The measured ionization energy of copper (Cu) is 7.73 eV. What is the ionization energy of zinc (Zn)? It is 9.39 eV. The ionization energy of gallium (Ga) is 6.00 eV. Tables give the ionization energy of germanium (Ge) as 7.90 eV. The element arsenic (As) has an ionization energy of 9.79 eV. In the gas phase, selenium (Se) has an ionization energy of 9.75 eV as a free atom.